DFT results

formula & symmetry & case & method & remark & calculated bandgap energy [eV] & experiment \\
\hline
C$_4$H$_{12}$Al$_2$B$_{12}$Cl$_{12}$ & P2$_1$/c & at 3 gigapascals & HSE06+D3 & - & 4.39 & - \\
V$_3$Mo$_3$Sb$_2$ & R32 & - & r²SCAN & - & 0.00 & - \\
Sr3CaTi4O12 & C2 & - & GW (G0W0@r2SCAN) & - & 3.90 & - \\
ordered Ga$_{0.8}$Al$_{0.2}$Sb & Cm & uniaxially strained by +0.75% along [0001] & r²SCAN & - & 0.48 & Ga0.8Al0.2Sb (alloy, F-43m): band gap 0.94 eV (300 K, cast ingot, p-type 8.6e17 to 2.8e18 cm-3, optical) \\
IrCo$_5$Al$_6$ & Cmmm & - & HISS & - & 0.00 & - \\
CaMg2As2 & P-3m1 & - & HSE06 & - & 1.89 & - \\
CaGeVO$_5$ & C2/c & - & HSE06 & - & 2.41 & - \\
Zr2Co2Sn & Cmmm & (110) surface, 7.4 Å film & v2-sregTM & - & 0.00 & - \\
K$_2$ZrTiO$_5$ & Cmc2$_1$ & - & HSE06 & - & 5.32 & - \\
TaPt$_3$ & Pm$\bar{3}$m & - & HSE06 & - & 0.00 & - \\
wolframite-type NiMoO4 & P2/c & +1.2% uniaxial strain along [100] & HSE06 & not the ground state & 3.14 & unstrained NiMoO4 (P2/c): band gap 1.7 eV (polycrystal, 295 K, optical reflectance edge) \\
In$_5$AlN$_4$Sb$_2$ & P3m1 & - & HSE06 & - & 0.00 & - \\
LiRaYS$_3$ & Cmcm & - & HSE06 & - & 2.86 & - \\
I4 K2 Rb1 Tl1 & P2/m & - & DD-RSH-CAM & - & 5.47 & - \\
SnPtS$_2$Se$_2$ & Imm2 & - & evGW@r2SCAN & - & 1.41 & - \\
AsP & C2/m & - & HSE06 & - & 0.43 & P0.5As0.5 (alloy, Cmce): band gap 0.26 eV (absorption edge from polarised infrared reflection) \\
BaRuIrAs$_2$ & - & (100) film, about 8 Å thick, with copper in place of the outermost ruthenium & HSEsol & - & 0.00 & - \\
Pd6ZrO8 & Fm-3m & - & HSE06 & - & 2.77 & - \\
IrGe4 & P3121 & -1% uniaxial strain along [11-20] & PBEsol & - & 0.00 & - \\
Cs$_2$KCu$_2$Cl$_6$ & C2/m & - & r2SCAN+U+rVV10 & - & 0.00 & - \\
Cs2K2GaI5 & C2 & - & AM05 & - & 3.20 & - \\
MgCd2Hg2Te5 & Imm2 & +3% biaxial strain in the (001) plane & SCAN+rVV10 & - & 0.26 & - \\
LiPb$_2$IO$_6$ & C2/m & - & HSE06 & - & 4.11 & - \\
Y(CH$_3$ON)$_2$(HCO$_2$)$_3$ & C2 & - & HSE06 & - & 6.44 & - \\
Sr3Ga2O6 & I4/mmm & - & DD-r2SCANH & - & 4.04 & - \\
Al$_2$GaPAs$_2$ & Imm2 & - & HSE06+D3(BJ) & - & 2.13 & - \\
ordered MgSe$_{0.5}$Te$_{0.5}$ & P3m1 & under biaxial strain of -1.5% in the (0001) plane, other dimensions fixed & HSE06 & - & 2.65 & - \\
Hf1 K2 Pb1 Te4 & P2/m & - & r²SCAN & - & 0.61 & - \\
ZrTaSnSe$_6$ & Cm & at the lattice parameters of ZrTaSnS$_6$ & HSE06 & - & 0.00 & - \\
Y$_2$SnSe & R$\bar{3}$m & - & HSE06 & - & 0.00 & - \\
W$_7$Sb$_8$Se$_{14}$ & P3 & - & r2SCAN+D4 & - & 0.62 & - \\
KBa4GaAs2Te3 & P21/c & - & HSE06 & - & 1.85 & - \\